Computed values

| crystal | space group | case | theory | remark | result | measured |
|---|---|---|---|---|---|---|
| CsBiSTe | R3m, No. 160 | - | PBEsol0+SOC | - | calculated minimum vertical band gap 1.722 eV; modulus of rigidity (Hill average) 14.67 GPa; Young's modulus E in the Hill approximation 38.41 GPa; elastic stiffness constant C11 50.66 GPa; elastic stiffness constant C12 25.24 GPa; elastic stiffness constant C13 22.82 GPa | - |
| Mg₃Cd₃Se₂Te₄ | P3m1, No. 156 | -1% biaxial strain parallel to (0001) | RS-DDH | - | calculated minimum vertical band gap 1.919 eV | - |
| HfSn2S5Se | Cm | -1.5% uniaxial strain along [001] | GW (G0W0 from PBE) | - | calculated minimum vertical band gap 1.625 eV | - |
| Ge₂Sn₂Se₃Te | Amm2, No. 38 | - | r2SCAN+rVV10 | - | calculated minimum vertical band gap 0.573 eV | - |
| SnO₂ | Pbca, No. 61 | - | HSE06 | - | calculated minimum vertical band gap 2.585 eV | SnO2 (P42/mnm): band gap = 3.7 eV (n-type) |
| Pb₂Sn₂Se₂TeS | Cm, No. 8 | - | rSCAN | - | calculated minimum vertical band gap 0.442 eV | - |
| CdAl₂SeTe₃ | P1, No. 1 | +1.5% axial strain in the [010] direction | vdW-DF-cx | - | calculated minimum vertical band gap 1.596 eV | - |
| AlBN₂ | Pmc2₁, No. 26 | -1.2% biaxial strain parallel to (100) | r2SCAN | - | calculated minimum vertical band gap 5.250 eV | - |
| Na6H2ClF3 | Cm | - | HSE06 | - | calculated minimum vertical band gap 5.020 eV; modulus of rigidity (Hill average) 20.50 GPa; Young's modulus E in the Hill approximation 50.71 GPa; Voigt-Reuss-Hill Poisson ratio ν_VRH 0.236; polycrystalline longitudinal sound velocity 5.209 km/s; S-wave velocity of the polycrystalline material 3.060 km/s | - |
| ordered Mg₀.₄Cd₀.₆O | I4/mmm, No. 139 | - | LDA | doubtful: the gap is so narrow that the bands may be crossed or inverted | calculated minimum vertical band gap 1.458 eV | - |
| CaBi2F8 | - | (100) film, about 8 Å thick (on the ordered crystal's own axes) | HISS | - | calculated minimum vertical band gap 6.307 eV | - |
| La₂ScAlO₆ | R3̄, No. 148 | - | WC | - | calculated minimum vertical band gap 4.470 eV | - |
| Cd₂Zn₃Se₂Te₃ | Cm, No. 8 | (010) face, 8.6 Å thick film | N12-SX | - | calculated minimum vertical band gap 2.455 eV | - |
| SnZnO2 | P63mc | - | GW (G0W0 from HSE06) | - | calculated minimum vertical band gap 1.984 eV | - |
| Ti₃Pt₃GeSi₂ | Imm2, No. 44 | - | LAK | - | calculated minimum vertical band gap 1.321 eV | - |
| MgZn2Se2Te | Cm | - | WC | - | calculated minimum vertical band gap 1.474 eV | - |
| Ga₄AlBAs₆ | P3m1, No. 156 | -2% biaxial strain parallel to (112̄0) | HSE06 | - | calculated minimum vertical band gap 0.647 eV; strain energy E_s 9.904 meV/atom; average of the two in-plane principal stresses (tension taken as positive) -3.797 GPa | - |
| CoNbO₃ | R3̄, No. 148 | - | revPBE0 | - | calculated minimum vertical band gap 2.546 eV; largest on-site spin moment 2.505 μ_B | - |
| PbZn4S4Te | R3m | - | r2SCAN | - | calculated minimum vertical band gap 1.171 eV | - |
| K₂Al₃ | I4/mmm, No. 139 | same cell size and shape as K₂In₃ | evGW0@r2SCAN | - | calculated minimum vertical band gap 0.771 eV | - |
| Cs₂SnBr₄I₂ | I4/mmm, No. 139 | - | HSE06 | - | calculated minimum vertical band gap 1.966 eV | Cs2SnBr4I2 (alloy, Fm-3m): optical gap = 1.63 eV (film, UV-vis-NIR absorption edge) |
| BaSrMgWO₆ | F4̄3m, No. 216 | at a pressure of 5 GPa | r2SCAN | - | calculated minimum vertical band gap 3.377 eV | - |
| C₁₄H₁₀N₂ | P2₁/c, No. 14 | - | B3PW91 | - | calculated minimum vertical band gap 3.824 eV | - |
| C₂H₆S₂ | P2₁2₁2₁, No. 19 | shear strain of +1.5% between the [100] and [010] directions | HSE06+D3(BJ) | doubtful: the cell isn't fully relaxed | calculated minimum vertical band gap 5.447 eV; directionally averaged hole effective mass (harmonic mean) 3.646 m_e; strain energy E_s 0.082 meV/atom; σ_shear 0.049 GPa | - |
| Sc5YO9 | P3m1 | - | GW (G0W0 from PBEsol) | - | calculated minimum vertical band gap 5.646 eV | - |
| Ca₄TeSeF₄ | Cmmm, No. 65 | +2% biaxial strain parallel to (001) | r2SCAN | - | calculated minimum vertical band gap 2.784 eV | - |
| Ca2CdTe3 | P-3m1 | on the lattice of Ca2MgTe3 | DD-r2SCANH | - | calculated minimum vertical band gap 2.768 eV | - |
| Ba₂AgSb | Fm3̄m, No. 225 | - | HSEsol | - | calculated minimum vertical band gap 0.901 eV | - |
| Zn₄Cd₆SeSTe₈ | P1, No. 1 | +1% equibiaxial strain in (001), other strain components zero | mBJ | - | calculated minimum vertical band gap 1.819 eV | - |
| CdZnGeSe4 | I-4 | -4.5% biaxial strain in the (001) plane, other dimensions held | TASK | - | calculated minimum vertical band gap 2.145 eV | - |
| zinc-blende BP | F-43m | -2.4% uniaxial strain along [001] | r2SCANh | - | calculated minimum vertical band gap 3.961 eV; strain energy E_s 7.372 meV/atom; uniaxial stress σ (positive in tension) -8.277 GPa | BP (F-43m): smallest direct gap = 4.25 eV (film, photo- and electroreflectance) |
| C₂H₆Cl₅SeTa | Cmc2₁, No. 36 | shear strain of +2.25% between the [001] and [100] directions | HSE06+D3(BJ) | doubtful: the cell may not be fully relaxed | calculated minimum vertical band gap 3.252 eV | - |